Computed values

Compound, Space group, System, Theory, Result, observed
NaNbO₂, "P-6m2, no. 187", -, MGGAC, computed lowest direct band-gap energy E_dir 2.172 eV, -
NiSeS, "P2₁3, no. 198", -, r2SCAN, separation of the two highest valence bands in the VBM spin channel 0.03 eV, -
NbNi2Rh, Pmmn, -, r2SCAN, incompressibility 242 GPa, -
MgSbO₂Br, "P2₁/m, no. 11", -, r2SCAN+rVV10, Bader partial charge averaged over Mg sites 1.75 e; Bader partial charge averaged over Sb sites 1.91 e; Bader partial charge averaged over O sites -1.45 e; Bader partial charge averaged over Br sites -0.77 e, -
ZrRhIr2, P4/mmm, -, r2SCAN, spectral reflectance R(λ) at 450 nm 55 %; spectral reflectance R(λ) at 550 nm 51 %; spectral reflectance R(λ) at 633 nm 56 %; spectral reflectance R(λ) at 650 nm 58 %, -
Pd₅Sn, "R32, no. 155", -, rSCAN, electronic DOS in a window of about ±0.2 eV centered on the Fermi energy 0.587 states/eV per atom, -
MgSe2, R-3m, -, r2SCAN, E_f -0.9 eV per atom, -
Ta₃AlC₂, "P6₃/mmc, no. 194", under an applied pressure of 16 GPa, r2SCAN, relative change in volume ΔV/V0 -5.780 %, -
NbO₂ (niobium dioxide), "I4₁/amd, no. 141", -, MACE-MPA-0 (machine-learned potential), mean atomic volume 13 Å³/atom, NbO2 (I41/a): volume = 11.71 Å³/atom (diffraction)
MgFeP4O12, C2/c, -, r2SCAN+U, vibrational Helmholtz free energy at 50 K 98 meV/atom; vibrational Helmholtz free energy at 100 K 97 meV/atom; vibrational Helmholtz free energy at 200 K 90 meV/atom; vibrational Helmholtz free energy at 298 K 78 meV/atom; vibrational Helmholtz free energy at 600 K 8 meV/atom; vibrational Helmholtz free energy at 1000 K -134 meV/atom, -
Na2GeSe3, P21/c, -, r2SCAN+rVV10, band gap pressure coefficient 51.2 meV/GPa; computed bandgap volume deformation potential αV -1.00 eV; computed derivative of the smallest direct gap with respect to ln V -1.00 eV; bulk modulus B 19.5 GPa, -
Nb₃W₂Mo, "Amm2, no. 38", -, PBEsol, resistivity ρ at 300 K 5 μΩ·cm, -
La₃B₄, "Immm, no. 71", -, r2SCAN, La 5d orbital occupancy per atom 2.1; occupied La 5d band centre relative to EF -1.89 eV; La 4f orbital occupancy per atom 0.1; occupied La 4f band centre relative to EF -1.68 eV; B 2p orbital occupancy per atom 2.4; occupied B 2p band centre relative to EF -3.54 eV, -
Zn₄GeTe₅, "Imm2, no. 44", (110) slab, r2SCAN+rVV10, surface energy σ 0.5 J/m², -
SrCaMgP2, Cmc21, -, r2SCAN+rVV10, incompressibility 50 GPa, -
AuHI, "Fmmm, no. 69", -, r2SCAN+rVV10, conduction-band density-of-states effective mass 0.57 m₀; effective DOS Nc (T = 300 K) 1.1e+19 per cm³; energy offset of the second conduction band from the first 0.10 eV; mh 0.55 m₀; hole DOS mass mdh 1.5 m₀; 300 K effective density of valence-band states NV 4.5e+19 per cm³, -